Calculated properties

formula	space group	theory	average atomic volume at 300 K [A^3/atom]	theoretical density at a temperature of 300 K [g cm⁻³]	static bulk modulus [GPa]	bulk modulus B at 0 K [GPa]	bulk modulus B at 300 K [GPa]	constant-pressure heat capacity at 300 K [J/(mol K)]	experiment
calcite-type InBO3	R-3c	r2SCAN	10.59	5.44	167	162	161	80.0	volume 10.36 Å³/atom (296 K, diffraction), bulk modulus 158 GPa (synchrotron powder XRD in a diamond anvil cell at room temperature)